First-principles data

Task: estimate the r²SCAN result for RuCuP (F-43m).
Answer: electron-phonon coupling constant λ 0.464 and electrons' mean free path at 300 K 5.929 nm

Task: estimate the r²SCAN result for HfNb2Mo3 (Amm2) (on the lattice of TiNb2Mo3).
Answer: electron-phonon coupling constant λ 0.577 and electrons' mean free path at 300 K 6.290 nm

Task: estimate the PBEsol result for VSi (P213).
Answer: electron-phonon coupling constant λ 0.314 and electrons' mean free path at 300 K 5.686 nm

Task: estimate the PBEsol result for platinum (Fm-3m) (+0.5% biaxial strain parallel to (110)).
Answer: electron-phonon coupling constant λ 0.539 and electrons' mean free path at 300 K 5.853 nm
Experiment gives unstrained Pt (Fm-3m) an electron–phonon coupling constant of 0.6 (empirical, from tunnelling, Tc and specific heat).

Task: estimate the r²SCAN result for TiNbW2N4 (Amm2).
Answer: electron-phonon coupling constant λ 0.323 and electrons' mean free path at 300 K 7.708 nm

Task: estimate the r²SCAN result for PtCuTiMg (F-43m).
Answer: electron-phonon coupling constant λ 0.523 and electrons' mean free path at 300 K 2.922 nm

Task: estimate the PBEsol result for CaYCd2 (Fm-3m).
Answer: electron-phonon coupling constant λ 0.374 and electrons' mean free path at 300 K 6.717 nm

Task: estimate the PBEsol result for AlPtSi (F-43m) (lattice fixed to that of PtGaSi).
Answer: electron-phonon coupling constant λ 0.520 and electrons' mean free path at 300 K 9.578 nm

Q: What does PBEsol give for W5Nb3 (Cmmm)?
A: The electron-phonon coupling constant λ is 0.207 and the electrons' mean free path at 300 K is 21.93 nm.

Q: What does PBEsol give for Co2Al5 (C2/m)?
A: The electron-phonon coupling constant λ is 0.287 and the electrons' mean free path at 300 K is 7.573 nm.

Task: estimate the PBEsol result for GaCu4Sc (Cmmm) (lattice fixed to that of YCu4Ga).
Answer: electron-phonon coupling constant λ 0.477 and electrons' mean free path at 300 K 5.865 nm

Q: What does r²SCAN give for Nb2TiSi6 (C222)?
A: The electron-phonon coupling constant λ is 0.253 and the electrons' mean free path at 300 K is 16.01 nm.

Q: What does r²SCAN give for WVP2 (Pmc2_1)?
A: The electron-phonon coupling constant λ is 0.570 and the electrons' mean free path at 300 K is 2.561 nm.

Q: What does PBEsol give for NbTaHf (Imma) (lattice fixed to that of HfTaW) (remark: doubtful)?
A: The electron-phonon coupling constant λ is 1.285 and the electrons' mean free path at 300 K is 1.160 nm.
In experiments on unstrained NbTaHf (alloy, Im-3m), the electron–phonon coupling constant is 0.868 (by McMillan's formula, McMillan formula).